- Er5C2Br9 (P21/c, 64 atoms per cell, diffraction): unit cell volume (experimental) 1781 Å³, or 27.84 Å³ per atom
- C13H4FN2S2 (P-1, Z = 2, 298 K, diffraction): unit cell volume (experimental) 546.3 Å³, or 12.41 Å³ per atom
- Cu3TeS3Cl (R3m, hexagonal axes, 24 atoms per cell, 293 K, diffraction): unit cell volume (experimental) 488.1 Å³, or 20.34 Å³ per atom
- BN (hexagonal (h-BN), P63/mmc, 4 atoms per cell): unit cell volume (experimental) 36.2 Å³, or 9.05 Å³ per atom
- TiB2 (P6/mmm, 3 atoms per cell, diffraction): unit cell volume (experimental) 25.76 Å³, or 8.59 Å³ per atom
- Cu7Hg6 (kolymite, I-43m, 52 atoms per cell): unit cell volume (experimental) 835.4 Å³, or 16.06 Å³ per atom
- BaH2Cl2O7 (C2/c, 48 atoms per cell, diffraction): unit cell volume (experimental) 656.8 Å³, or 13.68 Å³ per atom
- Ag8SnSe6 (Pmn21, 30 atoms per cell): unit cell volume (experimental) 684 Å³, or 22.80 Å³ per atom
- ZrC (Fm-3m, 8 atoms per cell): unit cell volume (experimental) 103.3 Å³, or 12.91 Å³ per atom
- SmTl (Pm-3m, 2 atoms per cell, diffraction): unit cell volume (experimental) 56.18 Å³, or 28.09 Å³ per atom
- ZrFe2 (Fd-3m, 24 atoms per cell): unit cell volume (experimental) 351.9 Å³, or 14.66 Å³ per atom
- Cs2CrN5O15 (P3221, Z = 3, diffraction): unit cell volume (experimental) 1051 Å³, or 15.23 Å³ per atom
- MgAl2O4 (spinel, Fd-3m, Z = 8, single crystal, 293 K, single-crystal X-ray diffraction): unit cell volume (experimental) 527.6 Å³, or 9.42 Å³ per atom
- FeO (cubic, Fm-3m, 8 atoms per cell): unit cell volume (experimental) 81.8 Å³, or 10.23 Å³ per atom
- TbMn6Sn6 (P6/mmm, Z = 1, 295 K, powder X-ray diffraction): unit cell volume (experimental) 238.9 Å³, or 18.38 Å³ per atom
- Pu2C3 (Pu2C3 type, body-centred cubic, I-43d, 40 atoms per cell): unit cell volume (experimental) 537.6 Å³, or 13.44 Å³ per atom